r2SCAN+rVV10 run on Ba3NbAs3Se (Pnma, #62) finished: energy of formation = -1.4 eV per atom
r²SCAN run on BaBi4Sb3 (Pm-3m, #221) (remark: the magnetic order is undecided) finished: net moment = 0.1 μB per atom
GGA-PBE run on CeBC3 (Pbam, #55) finished: energy of formation = -0.2 eV per atom
a test of r2SCAN+U's magnetic order (no splitting calculated) run on Fe2SbF3 (C2, #5) finished: mean altermagnetic splitting in HSE06 = 0.000 eV
PET-OMAD-S (machine-learned potential) run on BaAuSb (P63/mmc, #194) finished: volume = 30 Å³ per atom [experiment: volume 30.23 Å³/atom (diffraction)]
GGA-PBEsol run on HfTe2, sheet, two layers, turned 180°, Te over Hf finished: density of states within about 0.2 eV of the Fermi level = 0.289 states/eV per atom
VASP (PBE+U) run on (Be, O) defect pair in the Ga17In19N36 layer (d = 10 nm) finished: level above the valence edge = 0.1694 eV
r²SCAN run on Pd3P2S8 (P-3m1, #164) finished: electronic permittivity = 6.45
r2SCAN+rVV10 run on MgC2O4 (P21/c, #14) finished: static permittivity = 6
r2SCAN+rVV10 run on CaSnSiS4 (P21, #4) finished: net moment = 0.0 μB per atom
r2SCAN+rVV10 run on KBa2SbO (P4/mmm) finished: density = 4.96 g/cm³, energy above competing phases = -7 meV/atom, cohesive energy = 3.96 eV/atom
r2SCAN+D4 run on CaAsTe3 (R-3, #148), isolated sheet, 1 layer finished: cleavage energy = 0.2 J/m²
r²SCAN run on ThCr2Si2-type SrCo2Si2 (I4/mmm, #139), no spin finished: bulk modulus = 82 GPa
r²SCAN run on LiSn2P2 (R-3m, #166) finished: density = 4.60 g/cm³, energy above competing phases = 12 meV/atom, cohesive energy = 3.24 eV/atom, states at Fermi level = 0.25 per eV per atom
LDA run on LaAl6 (Pm-3m) finished: density of states within about 0.2 eV of the Fermi level = 0.465 states/eV per atom
PBE+D3(BJ) run on BiAsSe2Te, isolated sheet, two layers, parallel, Te over Bi finished: binding energy of the two layers = 0.385 J/m²
r2SCAN+U run on NiF4 (I41md, #109) finished: net moment = 0.0 μB per atom
r²SCAN run on PtAu (R-3m) finished: density = 19.96 g/cm³, energy above competing phases = 24 meV/atom, cohesive energy = 4.53 eV/atom, states at Fermi level = 0.47 per eV per atom
HSE06+D3 run on ZnIn2Se4 (P63mc) finished: net moment = 0.0 μB per atom
r²SCAN run on CdTi(BO3)2 (R-3, #148) finished: density = 4.57 g/cm³, energy above competing phases = -11 meV/atom, cohesive energy = 6.10 eV/atom
r²SCAN run on InGaO3 (R3c) finished: energy of formation = -1.9 eV per atom
PBE+D3(BJ) run on GeSSe (P3m1, #156), isolated sheet, 2 layers finished: cleavage energy = 0.4 J/m²
Our DFT code (PBEsol) run on SiO2: α-quartz with 1 O and 1 P added, and 1 Si removed, in charge state +1, structure 9fc847 finished: energy from the start = -2.16 eV
r²SCAN run on ZrMoF6 (I4/mmm) finished: density = 3.11 g/cm³, cohesive energy = 5.21 eV/atom